sodium aluminum oxide (NaAl11O17) (space group P63/mmc) by HSEsol → atomic volume 10.4 Å3/atom [expt.: volume 10.53 Å³/atom (diffraction)]
K2MgHgCdTe4 (space group I222) by r²SCAN+rVV10 → net magnetic moment μ 0.00 μB per atom